Simulation summary

Compound & Symmetry & Theory & Remark & Formation energy [eV per atom] & lab value \\
\hline
Ag$_{6}$InO$_{8}$(NO$_{3}$) & Fmm2, no. 42 & r2SCAN & - & -0.4 & - \\
V$_{2}$AlN & P6$_{3}$/mmc, no. 194 & PBEsol & - & -0.9 & - \\
Sr$_{5}$Sn$_{2}$As$_{6}$ & Pbam, no. 55 & r2SCAN+rVV10 & - & -1.1 & - \\
K$_{2}$AuBi & Cmcm, no. 63 & r2SCAN & - & -0.5 & - \\
VNbO4 & P21/m & AM05 & doubtful: it includes the strain energy of another functional's geometry & -2.5 & - \\
HgZn$_{2}$S$_{2}$Te & P3m1, no. 156 & SG4 & - & -0.4 & - \\
tetragonal lanthanum oxide fluoride & - & r2SCAN & - & -4.2 & LaOF (R-3m): formation enthalpy -1211 kJ/mol (powder, 298 K, oxide melt drop solution calorimetry) \\
Si$_{7}$Ge$_{9}$ & P3m1, no. 156 & TM & doubtful: it includes the strain energy of another functional's geometry & 0.0 & - \\